Crystal; Space group; System; Method; Remark; Result; experiment
intermetallic Cu6ZnIn; P-6m2; -; DFT (r2SCAN); -; "Drude plasma energy ħΩ_p 7.90 eV; vF,rms 10.4 ×10⁵ m/s; ρλ 8.71 ×10⁻¹⁶ Ω m²; ωp,min 7.38 eV; largest intraband plasma frequency 8.85 eV; ρλ product along the best axis 6.96 ×10⁻¹⁶ Ω m²"; -
In5S7 (indium sulfide); C2/m; (001)-oriented surface, outermost layer S, subsurface In and S and, on the other side, outermost layer S, subsurface In; DFT (r2SCAN); -; "mean surface energy γ 0.24 J/m^2; half the trace of the mean surface stress tensor (tensile positive) 0.6 N/m"; -
TiPt3Zn2; P-3m1; -; DFT (r2SCAN); -; "lightness in the CIE L*a*b* color space 75; CIELAB red-green coordinate a* 5; yellowness (b*) 7; CIELAB chroma C* 8"; -
TiC(100)/CaF2(110) interface; -; -; r²SCAN+rVV10; this method failed a lab check: work of separation; work of interfacial separation 0.62 J/m^2; -
hexagonal zinc telluride; P63mc; +1% uniaxial strain along [11-20]; DFT (PBEsol); -; calculated bandgap 1.27 eV; ZnTe (P63mc): band gap = 2.3 eV (nanostructure, micro-photoluminescence of single nanowires at room temperature)
BaSn2O3; C2/c; -; DFT (r2SCAN); -; heat of formation -1.97 eV/atom; -
intermetallic Mg3Ag4Ga; R-3m; -; DFT (r2SCAN); -; "small-sphere absorption in water over the 400–700 nm range 11 μm²/μm³; small-sphere absorption in water over the 700–1350 nm range 4.7 μm²/μm³"; -
Pb27CuSn8Te36 (lead copper tin telluride); Pm; -; r²SCAN+rVV10; -; heat of formation -0.42 eV/atom; -
C8H6S2; P21/c; -; G0W0+BSE; -; "binding energy of the first direct exciton 0.840 eV; photon energy of the first optically allowed exciton resonance 3.620 eV; n at 589 nm including e–h interaction 1.981"; -
Fr5InTe4 (francium indium telluride); C2; -; r²SCAN+rVV10; -; heat of formation -1.09 eV/atom; -
Cs2Zn3I8; Cm; -; r²SCAN+rVV10; -; "⟨q_Bader⟩(Cs) 0.84 e; ⟨q_Bader⟩(Zn) 0.80 e; ⟨q_Bader⟩(I) -0.51 e"; -
LiFeCr4S8 (lithium iron chromium sulfide); P-1; start: HSE06; G0W0 from HSE06; -; "QP energy gap Eg from HSE06-based G0W0 1.29 eV; smallest same-spin direct gap from G0W0 on top of HSE06 1.39 eV; energy separation between spin-up and spin-down conduction band minima from one-shot GW on HSE06 1.31 eV; valence band edge spin splitting (HSE06+G0W0) 0.35 eV"; -
intermetallic V2Ir9Cu; P4/mmm; -; DFT (r2SCAN); -; "small-sphere absorption in water over the 400–700 nm range 6.6 μm²/μm³; small-sphere absorption in water over the 700–1350 nm range 2.2 μm²/μm³"; -
K3Na2TiF9 (potassium sodium titanium fluoride); P-3m1; -; r²SCAN shifted to the HSE06 gap; -; "n(0) 1.44; optical permittivity ε_opt 2.07; refractive index at 589 nm 1.45; Δn (long-wavelength limit) 0.009; Δn at 589 nm 0.010; Abbe number 61"; -
Tl4H4Te2O10·10H2O; P-1; -; r²SCAN+rVV10; -; "distance between the nearest hydrogen and oxygen atoms 0.98 Å; distance between the nearest tellurium and oxygen atoms 1.85 Å; distance between the nearest thallium and oxygen atoms 2.68 Å"; -
ordered Sr0.75Ca0.25O; Pm-3m; +1% uniaxial strain along [001]; hybrid DFT (HSE06); -; calculated bandgap 4.82 eV; -